Task: estimate the r2SCAN+U result for CaO8Ti4 in P-1, #2.
Answer: magnetic moment 0.00 μB per atom

Q: What does OFR2 give for a neutral Mn-on-Ir antisite in MnIrPt2 in P4/mmm (32-atom cell) (remark: doubtful: the run may have ended in a false, metastable or unconverged electronic or spin state)?
A: The net magnetic moment of the simulation cell (spin only) is 4.122 Bohr magnetons.

Q: What does HSE06 give for Cl6Cs2P in Fm-3m, #225?
A: The calculated band gap is 0.65 eV.

Q: What does GGA-PBEsol give for Al4BaS8Sr in C222, #21 (under biaxial strain of +2% in the (100) plane, other dimensions fixed)?
A: The E_strained − E_unstrained is 4.793 meV per atom and the average in-plane stress (σ_xx + σ_yy)/2 (tensile > 0) is 1.487 GPa.

Q: What does r2SCAN with HSE06 band edges give for V_{Ga} in AlGaO3 in Pna2_1, #33 (position 4a, x/a = 0.18, y/b = 0.84, z/c = 0.19)?
A: The zero-phonon line for electron capture in charge state -2 is 2.15 eV, the Franck–Condon shift for electron capture at charge -2 is 1.42 eV, the mean phonon energy of the q → q − 1 electron-capture transition with q = -2 is 68 meV, the Huang–Rhys factor S (lower bound, electron capture, q = -2) is 20.8 and the classical barrier for nonradiative electron capture in the -2 charge state is 0.09 eV.

Task: estimate the r2SCAN+U result for F6FeLi in P4_2nm, #102.
Answer: electron density-of-states effective mass 8.0 m0, conduction band effective density of states N_c at 300 K 5.7e+20 per cm³, splitting between the lowest CB and the next like-spin CB 0.00 eV, energy of the opposite-spin conduction band minimum above the CBM 0.30 eV, effective mass (holes) 5.5 m0 and effective hole mass for density of states calculations 3.2 m0

Task: estimate the r2SCAN+rVV10 result for amorphous germanium-antimony-tellurium (25 at.% Ge, 40 at.% Sb and 35 at.% Te) (remark: a learned potential made the glass).
Answer: harmonic specific heat at 100 K 0.178 kJ/(kg K), harmonic specific heat at 150 K 0.200 kJ/(kg K), harmonic specific heat at 200 K 0.210 kJ/(kg K), harmonic specific heat at 250 K 0.215 kJ/(kg K), harmonic specific heat at 300 K 0.217 kJ/(kg K) and harmonic specific heat at 400 K 0.220 kJ/(kg K)

Task: estimate the MACE-MPA-0 (machine-learned potential) result for MnNi in Pmmn.
Answer: atomic volume 11.6 Å3/atom
As measured, MnNi (P4/mmm) has a volume of 11.89 Å³/atom (diffraction).